compound, space group, case, method, remark, result, measured
Al₂ZnO₄ spinel, -, "neutral vacancy on the aluminum sublattice (V_Al), Al-rich regime", DFT-r2SCAN, -, formation energy of the unrelaxed defect 13.73 eV; change in net magnetic moment 3 μ_B, -
Al₁₂Sc₁₁LaN₂₄, #6, -, DFT-HSE06, -, heat of formation -1.55 eV atom⁻¹, -
Ta₂Si₂O₁₂S, #9, -, DFT-r2SCAN, -, distance to the convex hull 0.0 meV atom⁻¹; E_coh per atom 6.31 eV atom⁻¹; ρ 4.26 g/cc; ΔEf with SOC -2.647 eV atom⁻¹, -
AgKO, #139, silver self-interstitial (Agᵢ), r²SCAN with HSE06 band edges, -, (+/0) level relative to the valence band maximum 1.02 eV; donor ionization energy (+/0) 1.91 eV; acceptor ionization energy (0/-) 2.11 eV; (0/-) level's depth below the conduction band minimum 0.83 eV, -
CaSbF₅, #15, -, DFT-r2SCAN, -, calcium electric field gradient (Vzz) -5.01 ×10²¹ V/m²; Ca quadrupolar asymmetry parameter ηQ 0.83; Ca quadrupolar coupling magnitude 4.95 MHz; highest-frequency Ca NQR line 0.981 MHz; antimony electric field gradient (Vzz) -26.0 ×10²¹ V/m²; Sb quadrupolar asymmetry parameter ηQ 0.66, -
AgCa₂Sr, #62, -, DFT-r2SCAN, -, Sr 4d partial density of states at the Fermi level per eV per Sr atom 0.81; Ca 3d partial density of states at the Fermi level per eV per Ca atom 0.54; Ag 4d partial density of states at the Fermi level per eV per Ag atom 0.022, -
Ag2GaAl3, P63/mmc, -, DFT-r2SCAN, -, atomic volume 16.5 Å3/atom, -
V₂YCaO₆, #4, -, r²SCAN+U, -, second-order elastic constant C46 -2.3 GPa, -
C10H12I8N2Te, C2/c, -, r²SCAN+rVV10, -, average Bader volume of C 11.7 Å^3; average Bader volume of H 6.1 Å^3; average Bader volume of N 13.8 Å^3; average Bader volume of Te 23.3 Å^3; average Bader volume of I 48.0 Å^3, -
Gd₄Si₂O₇Se₃, #141, -, DFT-r2SCAN, -, heat of formation -3.06 eV atom⁻¹, -
X2-Y₂SiO₅, #15, -, DFT-r2SCAN, -, B/G 1.57; vl 6.41 km s⁻¹; shear wave velocity 3.76 km s⁻¹; average speed of sound 4.17 km s⁻¹; θD 523 K; glass limit of κ_lat 1.4 W/(m K), -
ScAlO₃, #11, -, DFT-r2SCAN, -, heat of formation -3.49 eV atom⁻¹, -
AlGaB₂N₄, #8, -, DFT-PBEsol, -, static dielectric constant ε0 10.2, -
Ga₂In₃AsSb₄, #160, -2.25% uniaxial deformation along [0001], SOGGA, -, energy difference ΔE with respect to the unstrained lattice 3.881 meV atom⁻¹; σ_uniaxial (tensile > 0) -1.766 GPa, -
Ga₂Mo₂C, #194, "neutral vacancy on the carbon sublattice (V_C), C-rich regime", DFT-r2SCAN, -, energy of formation 0.98 eV, -
chalcostibite CuSbS₂, -, -, MACE-MPA-0 (machine-learned potential), without LO-TO splitting, highest optical phonon frequency at Γ 300 cm^-1, "CuSbS2 (orthorhombic chalcostibite, Pnma): highest zone-centre phonon 332 cm⁻¹ (film, Raman spectroscopy)"